Calculated properties

[r2SCAN+rVV10] PtSi(101)/SnS(100) stack: shortest interatomic distance across the interface = 2.49 Å, interfacial dipole energy = 0.89 eV
[an estimate of Ce³⁺'s light (PBEsol ΔSCF and a learned potential's force constants)] triclinic strontium hafnium oxide SrHf₇O₁₅ (P1̄): estimated Ce³⁺ Stokes shift = 0.21 eV, predicted full width at half maximum of each of the two Ce³⁺ emission sub-bands at 300 K = 192 meV
[r2SCAN+U] monoclinic yttrium manganese fluoride YMnF₅ (C2/c): phonon contribution to the Helmholtz free energy (T = 50 K) = 44 meV per atom, phonon contribution to the Helmholtz free energy (T = 100 K) = 41 meV per atom, phonon contribution to the Helmholtz free energy (T = 200 K) = 27 meV per atom, phonon contribution to the Helmholtz free energy (T = 298 K) = 2 meV per atom, phonon contribution to the Helmholtz free energy (T = 600 K) = -112 meV per atom, phonon contribution to the Helmholtz free energy (T = 1000 K) = -322 meV per atom
[DFT-r2SCAN] amorphous Fe₆₉Sc₁₂Zr₁₉ (remark: a learned potential made the glass): ρ = 6.67 g/cm³
[DFT-PBEsol] TiSn3S4Te4 (C2): average volume per atom = 26.7 Å³/atom
[r2SCAN+rVV10 with HSE06 band edges] inverse perovskite Sr₃SnO, point defect F_O (remark: further charges may be stable): (0/+) donor level above the valence band = 0.16 eV, (0/+) donor level below the conduction band = 0.00 eV
[HSE12s] trigonal calcium cobalt oxide CaCo₂O₆ (P3̄1m), +2.25% strain along [112̄0], no Poisson relaxation: net magnetization = 0.44 μB/atom
[r2SCAN+rVV10 with HSE06 band edges] CaWO₄(001)/BaTiF₆(101̄0) interface: VBM of the film relative to the substrate = 2.16 eV, CBM of the film relative to the substrate = 1.10 eV
[r2SCAN+U] monoclinic magnesium manganese oxide Mg₄MnO₅ (C2/m), 300 K: phonon frequency at which cumulative κ_lat reaches 50% of the total = 107 1/cm, phonon frequency at which cumulative κ_lat reaches 90% of the total = 333 1/cm
[r2SCAN+rVV10] tetragonal KBa₄As₃O (I4/mcm): first-neighbor distance r(As–As) = 2.52 Å, NN Ba–O separation = 2.52 Å, NN Ba–As separation = 3.35 Å, NN K–As separation = 3.41 Å
[DFT-r2SCAN] orthorhombic silver gold antimonide Ag₂Au₃Sb (Cmmm): ħω_p = 6.32 eV, √⟨v_F²⟩ = 10.3 ×10⁵ m/s, product of electrical resistivity ρ and carrier mean free path λ = 13.1 ×10⁻¹⁶ Ω m², lowest plasma frequency ωp = 5.87 eV, plasma frequency along the direction where it is highest = 6.64 eV, resistivity scaling figure of merit ρλ for the best axis = 12.1 ×10⁻¹⁶ Ω m²
[DFT-r2SCAN] Sc4C (P-3m1), (10-12) surface, ending in half a plane of C over Sc: vertical relaxation of surface carbon (negative towards the centre of the slab) = -0.39 Å